DFT results

When ordered Sn0.25Si0.75 in Fmm2 (under biaxial strain of +1% in the (001) plane) is calculated with r2SCAN0, the computed smallest direct gap is 1.440 eV.

When Li2CuSb in F-43m is calculated with r2SCAN, the density is 5.30 g/cm³, the energy above competing phases is 33 meV/atom and the cohesive energy is 2.87 eV/atom.

When Ta3MoC2 in P3m1 is calculated with PET-MAD-S 1.6 (machine-learned potential), the volume is 13.5 Å³/atom.

We ran r2SCAN on LaIrSi3 in I4mm and found that its density of states within about 0.2 eV of the Fermi level is 0.305 states/eV per atom, its Drude plasma energy (mean over directions) is 4.053 eV, its Drude plasma energy (in the basal plane) is 4.042 eV, its Drude plasma energy (along c) is 4.074 eV, its resistivity times mean free path, ρλ (mean over directions) is 19.27 10⁻¹⁶ Ω m² and its resistivity times mean free path, ρλ (in the basal plane) is 19.86 10⁻¹⁶ Ω m².

When K2MgSnI6 in P312 is calculated with r2SCAN, of the electrons alone, at long wavelengths, the refractive index is 1.975 and the birefringence is 0.178.

When LiCoCrF6 in P42nm is calculated with r2SCAN, the largest atomic moment is 2.60 μB, the magnetisation is 0.00 T and the lead of parallel spins over the best other order is -16 meV per magnetic atom.

We ran isotropic Eliashberg theory in r2SCAN on ZrAlSi in Cmcm and found that its superconducting temperature by isotropic Eliashberg theory is 0.8 K.

When CrVO4-type InVO4 is calculated with r2SCAN+rVV10, the density is 4.77 g/cm³, the energy above competing phases is -57 meV/atom and the cohesive energy is 5.48 eV/atom. In experiments on InVO4 (phase not stated), the density is 4.61 g/cm³ (crystalline phase).

We ran r2SCAN+rVV10 on AgB3O5 in C2 and found that its formation energy is -2.10 eV/atom.

When Li5Zn6Sc3S13 in P3m1 is calculated with r2SCAN, the density is 3.29 g/cm³, the energy above competing phases is 24 meV/atom and the cohesive energy is 3.97 eV/atom.

When rocksalt BaS in Fm-3m (P = 1.5 GPa) is calculated with LDA, the birefringence (extraordinary less ordinary index) is 0.000.

We ran HSE06 on LiLaO(OH)2 in Fmmm and found that its net magnetic moment is 0.00 μB/atom.

When a free-standing 2D crystal of TaSnSe4 in P2/m (2-layer) is calculated with vdW-DF-C09, the cleavage energy is 0.45 J/m2.

We ran r2SCAN+rVV10, averaged at 300 K on V2O5 in Cmcm and found that its mean hole mass is 2.78 mₑ.

When rock-salt ZnO in Fm-3m is calculated with r2SCAN, the bulk modulus is 193 GPa. Experiment gives ZnO (Fm-3m) a bulk modulus of 202.5 GPa (powder, 300 K, high-pressure X-ray diffraction).

When ScIr3C in Pm-3m is calculated with r2SCAN, the formation energy is -0.27 eV/atom.

We ran PET-MAD-S 1.6 (machine-learned potential) on Pb2SnSe2Te in I4/mmm and found that its volume is 30.6 Å³/atom.

When Y2RuCl2 in R-3m is calculated with r2SCAN+rVV10, the formation energy is -1.46 eV/atom.

When Mg3Pd in Cmcm is calculated with r2SCAN, the formation energy is -0.39 eV/atom.

We ran r2SCAN+rVV10 on KBa2GdO4 in P-42_1c and found that its density is 5.31 g/cm³, its energy above competing phases is 148 meV/atom and its cohesive energy is 5.39 eV/atom.

We ran LDA on bcc Na (P = 6 GPa) and found that its bulk modulus is 29 GPa. Measurements on Na (Im-3m) at ambient pressure find a bulk modulus of 6.4 GPa (298 K, isothermal).

When AuSn2 in I4/mcm is calculated with r2SCAN, the net magnetic moment is 0.00 μB/atom.

We ran HSE06 with spin-orbit coupling on Bi2Te2S in R-3m and found that its spin splitting at the conduction edge in HSE06 is 0.000 meV, its band gap with spin-orbit coupling in HSE06 is 0.42 eV, its spin splitting at the valence edge in HSE06 is 0.000 meV, its Rashba coefficient of the conduction edge in HSE06 is 0.00 eV Å, its Rashba coefficient of the valence edge in HSE06 is 0.00 eV Å and its excess of the least direct gap over the band gap with spin-orbit coupling in HSE06 is 0.13 eV. Experiment gives it a band gap of 0.22 eV (polycrystal, from the Seebeck coefficient against temperature).

When EuB2O4 in C2/c is calculated with r2SCAN, the computed least direct gap is 0.35 eV.